Calculated properties

Crystal & Space group & System & measured & Theory & Remark & Result \\
\hline
CrFe2SnC & C2/m & - & - & DFT-r2SCAN & - & elastic shear modulus 77.7 GPa; Young's modulus (Y) 194 GPa; ν 0.25; crystallographic density D$_x$ 7.68 g cm⁻³; bulk modulus under hydrostatic loading 125 GPa; universal anisotropy factor A$_U$ 0.36 \\
Mg$_6$TiO$_8$ & Fm$\bar{3}$m, no. 225 & valence-band holes & - & HSE06 with spin–orbit coupling & - & thermopower S with 1e+18 carriers/cm³ at room temperature 783 μV K⁻¹; thermopower S with 1e+19 carriers/cm³ at room temperature 585 μV K⁻¹; thermopower S with 1e+20 carriers/cm³ at room temperature 387 μV K⁻¹; thermopower S with 1e+21 carriers/cm³ at room temperature 194 μV K⁻¹ \\
Ti4CoBi2 & I4/mcm & - & - & r2SCAN+rVV10 & - & elastic shear modulus 58 GPa; Young's modulus (Y) 144 GPa \\
LiCa$_2$HgF$_8$ & P$\bar{1}$, no. 2 & - & - & r2SCAN shifted to the HSE06 gap & - & computed onset energy in excess of the band gap E$_g$ 0.10 eV; direct contribution to the absorption coefficient at 589 nm 10 per μm; limiting efficiency of a 0.5-micrometre-thick solar cell based on the direct absorption spectrum 22.9 % \\
TbErNCl$_3$ & C2/m, no. 12 & - & - & r2SCAN+rVV10 shifted to the HSE06 gap & - & long-wavelength refractive index 2.00; optical permittivity ε$_{opt}$ 3.98; real part of the complex refractive index at 589 nm 2.05; birefringence Δn at long wavelengths 0.059; Δn(589 nm) 0.067; Abbe no. 28 \\
Sc4Fe3Ga16 & P4/mmm & - & - & DFT-r2SCAN & - & 3d orbital population per Sc atom (occupied states) 2.0; Sc 3d-band center vs. E$_F$ (occupied states) -2.26 eV; 3d orbital population per Fe atom (occupied states) 6.9; Fe 3d-band center vs. E$_F$ (occupied states) -2.37 eV; 4s orbital population per Ga atom (occupied states) 1.1; Ga 4s-band center vs. E$_F$ (occupied states) -6.71 eV \\
CaSn7 & Fm-3m & - & - & DFT-r2SCAN & - & EFG tensor eigenvalue V$_{zz}$ for Ca 0.00 ×10²¹ V/m² \\
Fe7Sn & I4/mmm & - & - & TPSS & - & net magnetization 2.10 μB/atom \\
Y$_4$SnC$_2$Bi & P$\bar{6}$m2, no. 187 & - & - & DFT-r2SCAN & - & EFG tensor eigenvalue V$_{zz}$ for Sn -42.6 ×10²¹ V/m²; η of the EFG at Sn 0.00; EFG tensor eigenvalue V$_{zz}$ for C 0.47 ×10²¹ V/m²; η of the EFG at C 0.00; EFG tensor eigenvalue V$_{zz}$ for Bi -82.8 ×10²¹ V/m²; η of the EFG at Bi 0.00 \\
KHC5O4S2 & P21/c & - & - & DFT-HSE06 & - & computed bandgap energy 1.65 eV \\
Heusler Ru$_2$TiAl(1 1 0) & Fm$\bar{3}$m, no. 225 & - & - & DFT-r2SCAN & - & vacuum work function 4.59 eV \\
Rb$_2$MoSe$_4$ & Pnma, no. 62 & - & - & r2SCAN and r2SCAN+rVV10 & - & highest polar LO phonon frequency 368 cm^-1 \\
SrAg2ZnF8 & P-1 & - & - & DFT-r2SCAN & - & band-gap shift per unit pressure 22.1 meV/GPa; computed V(dE_g/dV) -0.97 eV; computed direct band gap deformation potential ∂E$_g$,dir/∂ln V -0.97 eV; normalized volume derivative of the magnetic moment, (V/M)(dM/dV) -0.02; bulk modulus under hydrostatic loading 43.9 GPa \\
KCu$_4$AsS$_4$ & P2$_1$, no. 4 & - & volume = 19.65 Å³/atom (293 K, diffraction) & revPBE & it relaxed far from the starting structure & mean atomic volume 21.8 Å^3/atom \\
Os$_2$WAl(2 2 1) & Fm$\bar{3}$m, no. 225 & - & - & r2SCAN+rVV10 & - & surface energy γ 2.86 J m⁻² \\
Zr$_6$IrN$_4$ & Cmcm, no. 63 & - & - & DFT-r2SCAN & - & minimum zirconium–nitrogen bond distance d$_{min}$ 2.22 angstrom; minimum zirconium–iridium bond distance d$_{min}$ 2.63 angstrom \\